[r²SCAN+rVV10] Sb2OSe2 (space group C2/m): V/N = 24 Å3/atom
[r2SCAN meta-GGA] MgTa₂N₄ (space group Cmcm, #63): V/N = 11 Å3/atom
[r²SCAN+D3(BJ)] Sn₃S₄Se₂ (space group C2/m, #12): V/N = 24 Å3/atom
[r2SCAN meta-GGA] ScAgCdP₂ (space group P3m1, #156): V/N = 19 Å3/atom
[rVV10] C₁₄H₄S₁₂ (space group P1̄, #2), -1% (001) biaxial strain: V/N = 15 Å3/atom [experimental value: unstrained C14H4S12 (P-1): volume = 15.67 Å³/atom (292 K, diffraction)]
[r2SCAN meta-GGA] La2Ir4PtGe3 (space group P-4m2): V/N = 19 Å3/atom
[GGA-PBEsol] NbMo₂Pt₂Ge₆ (space group Cm, #8): V/N = 16 Å3/atom
[GGA-PBEsol] Lu2C (space group P-3m1): V/N = 20 Å3/atom
[r2SCAN meta-GGA] Ta₄Zr (space group I4/m, #87): V/N = 19 Å3/atom
[GGA-PBEsol] Ag₁₂NiIn₃ (space group P4/mmm, #123): V/N = 17 Å3/atom
[r²SCAN+U] ZnCoSnF₆ (space group P312, #149): V/N = 14 Å3/atom
[r2SCAN meta-GGA] BaPdGe₂ (space group Pmmn, #59): V/N = 24 Å3/atom